Computed values

SbP (P-3m1) by r2SCAN+D3(BJ) -> volume 27.6 Å³ per atom
V2B3 (#63), [100] axis strained uniaxially by +1% by PBEsol -> volume 8.2 Å³ per atom [expt.: unstrained V2B3 (Cmcm): volume = 8.41 Å³/atom (diffraction)]
VMo6 (#166) by r²SCAN -> volume 15.3 Å³ per atom
AcAl(PO4)2 (#12) by r²SCAN -> volume 12.4 Å³ per atom
KLuS2 (#164) by PBEsol -> volume 24.3 Å³ per atom [expt.: KLuS2 (R-3m): volume = 24.61 Å³/atom (301 K, diffraction)]
AsTeSe4 (#12) by vdW-DF-cx -> volume 24.3 Å³ per atom
Ca2GeSi (#38) by SCAN -> volume 24.1 Å³ per atom
CsK2CdCl5 (#71) by r2SCAN+rVV10 -> volume 30.9 Å³ per atom
Cu7Al3 (#12) by r²SCAN -> volume 12.2 Å³ per atom
Ac2BiH3 (#12) by r²SCAN -> volume 21.8 Å³ per atom
Nb4Ni4Si7 (I4/mmm) by r²SCAN -> volume 13.1 Å³ per atom
Ca3Al3Sn2NbO14 (P321) by MACE-MPA-0 (machine-learned potential) -> volume 13.3 Å³ per atom
NiMoO3 (#6) by r2SCAN+U -> volume 10.7 Å³ per atom
NiPtZn6 (P4/nmm), 2 + 2 superlattice by r²SCAN -> volume 13.3 Å³ per atom
Fr2PdPtO4 (#38) by PBEsol -> volume 25.0 Å³ per atom
Sr3InO (Pm-3m) by r²SCAN -> volume 28.2 Å³ per atom